Computed values

Experimentally, CoTe2 (Pnnm) has a Sommerfeld coefficient of 12.45 mJ/(mol K²) (below 7 K, from the heat capacity, on a single crystal). Calculations on 1T-CoTe$_{2}$ with PBEsol+SOC yield a superconducting gap of 0.091 meV, a London penetration depth of 53 nm, a coherence length of 910 nm, a Sommerfeld coefficient with phonon enhancement of 5.0 mJ/(K² mol of formula units), a states of both spins at Fermi level of 0.48 per eV per atom and a plasma energy of 4.5 eV.
Calculations on Br$_{3}$CdIn in Pnma with r2SCAN+rVV10 yield an isochoric heat capacity (50 K) of 78.5 J/(mol K), an isochoric heat capacity (100 K) of 108.0 J/(mol K), an isochoric heat capacity (200 K) of 120.0 J/(mol K), an isochoric heat capacity (298 K) of 122.5 J/(mol K), an isochoric heat capacity (600 K) of 124.0 J/(mol K) and an isochoric heat capacity (1000 K) of 124.5 J/(mol K).
Calculations on InTi$_{3}$Zn$_{2}$ in P4/mmm with r2SCAN meta-GGA yield an energy above hull of 16 meV/atom, a cohesive energy of 3.49 eV/atom, a states at Fermi level of 0.40 per eV per atom, an unenhanced Sommerfeld coefficient of 5.70 mJ/(mol K²) and a density of 6.46 g/cm³.
With r2SCAN meta-GGA, we obtain for AgNi$_{2}$S$_{4}$ in Fd$\bar{3}$m an energy above hull of 58 meV/atom, a cohesive energy of 3.75 eV/atom, a states at Fermi level of 0.38 per eV per atom, an unenhanced Sommerfeld coefficient of 6.23 mJ/(mol K²) and a density of 4.93 g/cm³.
Calculations on CaMg$_{2}$Rh$_{2}$ in P4/mbm with r2SCAN meta-GGA yield an energy above hull of 41 meV/atom, a cohesive energy of 3.67 eV/atom, a states at Fermi level of 0.27 per eV per atom, an unenhanced Sommerfeld coefficient of 3.25 mJ/(mol K²) and a density of 5.47 g/cm³.
With r2SCAN+rVV10, we obtain for Cu2HgGeTe2Se2 in C2 an isochoric heat capacity (50 K) of 86.4 J/(mol K), an isochoric heat capacity (100 K) of 147.2 J/(mol K), an isochoric heat capacity (200 K) of 183.2 J/(mol K), an isochoric heat capacity (298 K) of 192.0 J/(mol K), an isochoric heat capacity (600 K) of 197.6 J/(mol K) and an isochoric heat capacity (1000 K) of 199.2 J/(mol K).
With r2SCAN meta-GGA, we obtain for GaZn$_{2}$ in Cmcm an energy above hull of 95 meV/atom, a cohesive energy of 1.83 eV/atom, a states at Fermi level of 0.27 per eV per atom, an unenhanced Sommerfeld coefficient of 1.92 mJ/(mol K²) and a density of 7.04 g/cm³.
With r2SCAN meta-GGA, we obtain for Ta2Mn5AlB2 in P4/mbm an energy above hull of 84 meV/atom, a cohesive energy of 5.15 eV/atom, a states at Fermi level of 0.37 per eV per atom, an unenhanced Sommerfeld coefficient of 8.8 mJ/(mol K²), a density of 9.78 g/cm³ and a formation energy with spin-orbit coupling of -0.347 eV/atom.
With r2SCAN+rVV10, we obtain for a-Ge$_{0.21}$Te$_{0.18}$S$_{0.61}$ (remark: a learned potential made the glass) a vibrational entropy at 300 K of 4.16 k_B per atom and a zero-point energy of 38.0 meV/atom.
With PBEsol+DMFT, we obtain for the (010) surface of Pt6Ni5Si in Cmmm (11.5 Å film) an electronic heat capacity coefficient γ of 102.85 mJ/(mol K²).
With r2SCAN meta-GGA, we obtain for PtGaO4 in I41md an isochoric heat capacity (50 K) of 11.4 J/(mol K), an isochoric heat capacity (100 K) of 39.0 J/(mol K), an isochoric heat capacity (200 K) of 81.6 J/(mol K), an isochoric heat capacity (298 K) of 107.4 J/(mol K), an isochoric heat capacity (600 K) of 136.2 J/(mol K) and an isochoric heat capacity (1000 K) of 144.6 J/(mol K).
With PBEsol+DMFT, we obtain for Ge$_{2}$Ni$_{2}$Sc in I4/mmm an electronic heat capacity coefficient γ of 9.830 mJ/(mol K²).
With GGA-PBEsol, we obtain for BaSe in P6$_{3}$/mmc a lowest optical phonon at the zone centre (negative if imaginary) of 76.95 cm⁻¹, a mean linear thermal expansion coefficient at 300 K of 14.86 10⁻⁶/K, a thermal expansion coefficient across the c axis at 300 K of 15.08 10⁻⁶/K, a thermal expansion coefficient along the c axis at 300 K of 14.41 10⁻⁶/K, a mean Grüneisen parameter at 300 K of 1.462 and a heat capacity at constant pressure at 300 K of 49.86 J/(mol K).
With r2SCAN+rVV10, we obtain for Au$_{2}$BiTe in R$\bar{3}$m an energy above hull of 114 meV/atom, a cohesive energy of 3.17 eV/atom, a states at Fermi level of 0.49 per eV per atom, an unenhanced Sommerfeld coefficient of 4.64 mJ/(mol K²), a density of 12.45 g/cm³ and a formation energy with spin-orbit coupling of 0.031 eV/atom.
With r2SCAN+U, we obtain for NiO$_{6}$PtSr$_{3}$ in R$\bar{3}$c a volume at 300 K of 13.71 Å³/atom, a density at 300 K of 6.74 g/cm³, a static bulk modulus of 121 GPa, a bulk modulus at 0 K of 118 GPa, a bulk modulus at 300 K of 114 GPa and a heat capacity at constant pressure at 300 K of 233 J/(mol K).
Calculations on Ti2V2In in I4/mmm with r2SCAN meta-GGA yield an energy above hull of 17 meV/atom, a cohesive energy of 4.36 eV/atom, a states at Fermi level of 0.87 per eV per atom, an unenhanced Sommerfeld coefficient of 10.30 mJ/(mol K²) and a density of 6.19 g/cm³.
Calculations on TiTaRe2 in Pmmm with PBEsol+DMFT yield an electronic heat capacity coefficient γ of 4.668 mJ/(mol K²).
Calculations on LaHfCo in P4/nmm with r2SCAN meta-GGA yield an energy above hull of 142 meV/atom, a cohesive energy of 5.14 eV/atom, a states at Fermi level of 0.93 per eV per atom, an unenhanced Sommerfeld coefficient of 6.60 mJ/(mol K²), a density of 9.58 g/cm³ and a formation energy with spin-orbit coupling of -0.139 eV/atom.
With r2SCAN meta-GGA, we obtain for Fe$_{2}$Pd$_{3}$Pt$_{2}$ in C2/m an energy above hull of 10 meV/atom, a cohesive energy of 4.94 eV/atom, a states at Fermi level of 0.56 per eV per atom, an unenhanced Sommerfeld coefficient of 9.24 mJ/(mol K²), a density of 13.44 g/cm³ and a formation energy with spin-orbit coupling of -0.211 eV/atom.
With r2SCAN+rVV10, we obtain for amorphous Y2Hf2O7 (remark: a learned potential made the glass) a vibrational entropy at 300 K of 2.54 k_B per atom and a zero-point energy of 63.2 meV/atom.
Calculations on Fe$_{2}$La$_{2}$S$_{5}$ in Cmc2$_{1}$ with r2SCAN meta-GGA yield an isochoric heat capacity (50 K) of 59.4 J/(mol K), an isochoric heat capacity (100 K) of 134.1 J/(mol K), an isochoric heat capacity (200 K) of 191.7 J/(mol K), an isochoric heat capacity (298 K) of 208.8 J/(mol K), an isochoric heat capacity (600 K) of 220.5 J/(mol K) and an isochoric heat capacity (1000 K) of 223.2 J/(mol K).
With r2SCAN+rVV10, we obtain for Ca$_{2}$RhSb$_{2}$ in C2/m an energy above hull of 69 meV/atom, a cohesive energy of 4.12 eV/atom, a states at Fermi level of 0.44 per eV per atom, an unenhanced Sommerfeld coefficient of 5.25 mJ/(mol K²), a density of 5.74 g/cm³ and a formation energy with spin-orbit coupling of -0.946 eV/atom.
With r2SCAN meta-GGA, we obtain for doubly substituted NiSn (Ni → Co at 3 of 10 Ni sites, Sn → Zn at 1 of 10 Sn sites) (remark: it fails the test of stability) a volume change on forming from the elements of -8.90 %, a heat of formation of -0.1207 eV/atom and an energy above competing phases of 0.0837 eV/atom.
With r2SCAN+rVV10, we obtain for Rb3KTl4Cl8 in #166 a vibrational entropy (50 K) of 192 J/(mol K), a vibrational entropy (100 K) of 398 J/(mol K), a vibrational entropy (200 K) of 653 J/(mol K), a vibrational entropy (298 K) of 808 J/(mol K), a vibrational entropy (600 K) of 1085 J/(mol K) and a vibrational entropy (1000 K) of 1288 J/(mol K).
With r2SCAN meta-GGA, we obtain for Co$_{7}$Ge$_{6}$Hf$_{4}$ in Im$\bar{3}$m an isochoric heat capacity (50 K) of 90 J/(mol K), an isochoric heat capacity (100 K) of 240 J/(mol K), an isochoric heat capacity (200 K) of 360 J/(mol K), an isochoric heat capacity (298 K) of 393 J/(mol K), an isochoric heat capacity (600 K) of 416 J/(mol K) and an isochoric heat capacity (1000 K) of 422 J/(mol K).
Calculations on NbNi5 in F-43m (at 6 GPa) with PBEsol+DMFT yield an electronic heat capacity coefficient γ of 15.822 mJ/(mol K²).
Calculations on doubly substituted CuGa$_{2}$ (Cu → Ag at 1 of 7 Cu sites, Ga → Sb at 3 of 14 Ga sites) with r2SCAN meta-GGA (remark: it fails the test of stability) yield a volume change on forming from the elements of -5.41 %, a heat of formation of 0.0223 eV/atom and an energy above competing phases of 0.15 eV/atom.
Calculations on doubly substituted NiIn (Ni → Cu at 6 of 12 Ni sites, In → Zn at 3 of 12 In sites) with r2SCAN meta-GGA yield a volume change on forming from the elements of -2.26 %, a heat of formation of -0.127 eV/atom and an energy above competing phases of 0.039 eV/atom.
With r2SCAN meta-GGA, we obtain for AlHf$_{2}$W in P4/mmm an energy above hull of 90 meV/atom, a cohesive energy of 6.30 eV/atom, a states at Fermi level of 0.47 per eV per atom, an unenhanced Sommerfeld coefficient of 4.40 mJ/(mol K²), a density of 12.64 g/cm³ and a formation energy with spin-orbit coupling of -0.227 eV/atom.
Experiment gives LaAgSb2 (P4/nmm) a Sommerfeld coefficient of 1.948 mJ/(mol K²) (within the charge-density-wave state, above 1 K, by relaxation calorimetry, on a single crystal). Calculations on LaAgSb2 in P4/nmm with r2SCAN+rVV10 yield an energy above hull of 0.0 meV/atom, a cohesive energy of 4.11 eV/atom, a states at Fermi level of 0.17 per eV per atom, an unenhanced Sommerfeld coefficient of 1.56 mJ/(mol K²), a density of 7.70 g/cm³ and a formation energy with spin-orbit coupling of -0.863 eV/atom.
Calculations on Cr$_{3}$Mn$_{3}$Ni$_{16}$Si$_{7}$ in R3m with r2SCAN meta-GGA yield an energy above hull of 0.0 meV/atom, a cohesive energy of 4.86 eV/atom, a states at Fermi level of 0.57 per eV per atom, an unenhanced Sommerfeld coefficient of 38.9 mJ/(mol K²) and a density of 7.19 g/cm³.
Calculations on GaMg$_{6}$Zn$_{5}$ in Cmmm with r2SCAN meta-GGA yield an energy above hull of 69 meV/atom, a cohesive energy of 1.78 eV/atom, a states at Fermi level of 0.29 per eV per atom, an unenhanced Sommerfeld coefficient of 8.3 mJ/(mol K²) and a density of 4.27 g/cm³.